Computed values

Crystal, Space group, Theory, Result, measured
Sb3AsO6, #2, HSE06+D3, calculated smallest direct gap 3.20 eV; calculated band gap with SOC 3.19 eV; density ρ 5.65 g cm⁻³; signed distance to the hull of all other phases (positive above) 17 meV/atom, -
β-HfB2O5, -, BEEF-vdW, cell length a 4.425 angstrom; unit-cell parameter b 6.967 angstrom; c-axis length 9.048 angstrom; β angle 90.67 °, "a = 4.385, b = 6.906, c = 8.976 Å (X-ray diffraction, on the paper's own axes)"
Ce3SiCl3, Pm-3m, r2SCAN+rVV10, magnetic moment 0.00 Bohr magnetons per atom, -
demicheleite-(I) (bismuth sulfide iodide), -, r2SCAN+rVV10, DOS-weighted average of E − E_VBM over occupied I 5p states -1.37 eV, -